| Compound | Symmetry | System | Functional | Remark | Result | lab value |
|---|---|---|---|---|---|---|
| rhombohedral Ga4 La1 Pd1 Ru2 | No. 166 | recoil-free γ-ray resonance absorption by ruthenium-99 | DFT-r2SCAN | - | Ru isomer shift δ (vs. Ru metal) -0.51 mm/s; Ru Mössbauer quadrupole coupling constant e²qQ 0.05 mm/s; electric field gradient (EFG) V_zz at ruthenium nuclei 0.59 ×10²¹ V/m²; EFG asymmetry (Ru) 0.00 | - |
| trigonal Ba1 O6 Rh2 | No. 162 | - | rev-vdW-DF2 | - | cell volume per atom 14.6 Å³ per atom | - |
| orthorhombic Ba4 Bi1 S2 | No. 63 | - | r2SCAN+rVV10 | - | current spin polarisation P -40 % | - |
| hexagonal Al1 Pt1 Y1 | No. 189 | - | HSEsol | - | lowest optical-branch frequency at the BZ center (negative for an imaginary mode) 79.96 1/cm | - |
| Fm3̄m CaSe(100)/P4/nmm LaSF(001) junction | - | - | r2SCAN+rVV10 | - | ideal work of separation 1.14 J m-2; minimum interfacial distance 2.73 Å; interface dipole Δ -1.15 eV | - |
| WSSe/MoS₂ van der Waals heterostructure | - | - | r2SCAN+rVV10 | - | interlayer binding energy 17.95 meV/Å²; separation between the two sheets 3.501 Å; interface dipole Δ -0.077 eV | - |
| BaZr2F10 | C2/c | Ta on Zr's site | r2SCAN with HSE06 band edges | - | no. of unpaired e⁻ (charge +1) 0.00; no. of unpaired e⁻ (charge 0) 1 | - |
| orthorhombic silicon disulfide | - | - | HSE06+D3 | - | longest Si–X distance (X = first-shell neighbor) 2.126 Å | - |
| monoclinic lanthanum lutetium oxide | No. 12 | - | DFT-PBEsol | - | bulk elastic modulus 132 GPa | - |
| cubic perovskite BaNbO₃ | - | - | DFT-r2SCAN | - | average phonon frequency of the Ba atoms 106 1/cm; average phonon frequency of the Nb atoms 243 1/cm; average phonon frequency of the O atoms 397 1/cm | - |
| tetragonal Al1 Ru2 Si1 | No. 123 | - | DFT-r2SCAN | - | nearest-neighbour bond length d(Ru–Si) 2.50 Å; nearest-neighbour bond length d(Ru–Al) 2.59 Å | - |
| glassy Hf₂₆.₇Sr₈.₉Zr₃.₁O₄₇.₂N₁₄.₁ | - | - | r2SCAN+rVV10 | a learned potential made the glass | ρ 8.015 g/cc; elastic modulus (E) 115.801 GPa; average coordination number of the cations 6.126; bond length (mean) 2.247 Å; formation energy E_f -3.150 eV atom⁻¹ | - |
| P2/c ScNbO₄(010)/I4̄2d CuInSe₂(101) | - | - | r2SCAN+rVV10 with HSE06 band edges | - | band offset VBM(film) − VBM(substrate) -2.64 eV; band offset CBM(film) − CBM(substrate) 1.75 eV | - |
| monoclinic lithium ammonium monofluorophosphate | No. 14 | - | r2SCAN+rVV10 | without LO-TO splitting | maximum zone-center phonon frequency (no LO-TO splitting) 3372 1/cm | - |
| glassy Si₂₅.₆Zn₈.₈Al₂.₂O₆₃.₄ | - | - | r2SCAN+rVV10 | a learned potential made the glass | harmonic phonon specific heat at 500 K 0.846 J g⁻¹ K⁻¹; harmonic phonon specific heat at 600 K 0.896 J g⁻¹ K⁻¹ | - |
| monoclinic Ca6 Co3 Fe1 O12 | No. 5 | - | r2SCAN+U | - | stiffness coefficient c46 -4.2 GPa | - |
| B-tantalum pentoxide | No. 15 | at a temperature of 600 K | DFT-r2SCAN | - | cubic anharmonic force as a percentage of the harmonic force at classical thermal displacements 20; percentage contribution of four-phonon processes to the scattering of heat-carrying phonons 10; off-diagonal contribution to lattice thermal conductivity in percent 15 | - |
| monoclinic Ba2 F7 Y1 | No. 15 | - | DFT-r2SCAN | - | theoretical VBM–CBM gap 7.90 eV | - |
| rhombohedral Cs1 H2 Pt1 Rb1 | No. 160 | - | r2SCAN+rVV10 shifted to the HSE06 gap | - | n(E ⊥ c) at 589 nm 2.06; refractive index n_c at 589 nm 1.90 | - |
| monoclinic Cl1 O3 Sm1 Ti1 | No. 12 | - | DFT-HSE06 | - | optical dielectric constant 4.03; refraction index 2.01; birefringence magnitude 0.090; sub-bandgap reflectance 0.112; electronic contribution to the polarizability 11.2 Å³ per formula unit | - |
| monoclinic Al8 Ga1 Pd2 | No. 12 | - | DFT-r2SCAN | - | R at λ = 450 nm 72 %; R at λ = 550 nm 69 %; R at λ = 633 nm 68 %; R at λ = 650 nm 68 % | - |
| calciborite (calcium metaborate) | No. 56 | - | DFT-r2SCAN | without LO-TO splitting | maximum zone-center phonon frequency (no LO-TO splitting) 1458 1/cm | - |
| monoclinic Ge2 N2 Sr3 | No. 11 | CB electrons | HSE06 with spin–orbit coupling | - | Seebeck coefficient S at T = 900 K and doping concentration 1e+18 cm⁻³ -8 uV/K; Seebeck coefficient S at T = 900 K and doping concentration 1e+19 cm⁻³ -8 uV/K; Seebeck coefficient S at T = 900 K and doping concentration 1e+20 cm⁻³ -8 uV/K; Seebeck coefficient S at T = 900 K and doping concentration 1e+21 cm⁻³ -4 uV/K | - |
| orthorhombic magnesium orthosilicate | No. 70 | - | DFT-r2SCAN | - | B/G ratio 1.86; speed of sound (longitudinal) 8.44 km s⁻¹; transverse sound velocity 4.72 km s⁻¹; Debye velocity 5.25 km s⁻¹; T_Debye 716 K; minimum phonon thermal conductivity 2.1 W/mK | Mg2SiO4 (Pnma): mean speed of sound 5.553 km/s (measured elastic constants); Mg2SiO4 (forsterite, Pnma): longitudinal speed of sound 8.57 km/s (298 K, Voigt-Reuss-Hill average), Debye temperature 757 K (from elastic constants, from room-temperature mean sound velocity); Mg2SiO4 (α (olivine), Pnma): transverse speed of sound 4.992 km/s (polycrystal, 298 K, ultrasonic interferometry) |
| hexagonal B1 Er1 Ni4 | No. 191 | - | DFT-r2SCAN | 4f moments left out | magnetic moment per atom 0.00 μB per atom | saturation moment per atom 1.283 μB (polycrystal, magnetization) |
| TiV12Mo6 | P-1 | - | DFT-r2SCAN | - | cell volume per atom 14.2 Å³ per atom | - |
| CsCl-type TiCo | - | cobalt–titanium anti-site defect pair, charge: 0 | DFT-r2SCAN | - | close anti-site pair energy 2.43 eV | - |
| Rb2AgSrCl5 | Cmc21 | - | r2SCAN+rVV10 | - | ΔH_f -2.13 eV atom⁻¹ | - |
| BaMg4Pd | Pmma | - | DFT-r2SCAN | - | nearest-neighbour bond length d(Mg–Pd) 2.67 Å; nearest-neighbour bond length d(Ba–Pd) 3.29 Å | - |
| orthorhombic Bi2 O7 Sr2 | No. 74 | substitutional Li on the Sr site (LiSr), Wyckoff site 4a, x = 0, y = 0, z = 0 | r2SCAN with HSE06 band edges | - | (+/0) thermodynamic transition level above the valence band edge 0.66 eV; (+/0) thermodynamic transition level below the conduction band edge 1.01 eV; (0/−) thermodynamic transition level above the valence band edge 0.70 eV; (0/−) thermodynamic transition level below the conduction band edge 0.96 eV | - |
| tetragonal aluminum monoxycarbide | No. 122 | uniaxially strained by -1% along [100] | PET-OMAD-S (machine-learned potential) | - | mean κ_lat (T = 300 K) 41.63 W/mK; lattice contribution to the thermal conductivity normal to the c axis at 300 K 39.98 W/mK; κ_L,c(300 K) 44.94 W/mK; lattice thermal conductivity (κ_xx + κ_yy + κ_zz)/3 at 300 K with one isotope per element 41.70 W/mK | - |
| monoclinic Co2 Ta1 Te6 | No. 12 | - | r2SCAN+rVV10 | - | Te 5p orbital occupancy per atom 4.2; occupied Te 5p band centre relative to E_F -3.40 eV | - |